DFT (r2SCAN) run on LiCu3O3 (#129) finished: density = 5.88 g/cm3, formation energy with respect to competing phases = 40 meV per atom, cohesive energy = 4.08 eV/atom, density of states at the Fermi level = 0.17 per eV per atom
r2SCAN+D3(BJ) run on ordered WS0.25Se1.75 (#8), 2D sheet, 2 layers finished: cleavage energy = 0.47 J m⁻²
DFT-PBE run on CrPSe2S (#43) finished: calculated minimum direct band gap = 0.48 eV
HSEsol run on CsPbBr3 (#148) finished: calculated bandgap energy = 4.11 eV
DFT-PBEsol run on ZnSe (#194) finished: E_form = -0.39 eV/atom [measured: ZnSe (F-43m): formation enthalpy = -170 kJ/mol, or -0.881 eV per atom (at room temperature, by oxide-melt solution calorimetry)]
DFT (r2SCAN) run on Sr2CrTcO6 (P4/mmm) finished: volume per atom = 11.8 Å3/atom
DFT-PBE run on antifluorite Na2Te, at 6 GPa finished: volume per atom = 26.8 Å3/atom [measured: Na2Te (Fm-3m) at ambient pressure: volume = 32.42 Å³/atom (diffraction)]
AM05 run on NiBiSe (#198), on the lattice of PtBiSe finished: near-Fermi-level density of states (DOS, window half-width ≈ 0.4 eV) = 0.601 states/eV per atom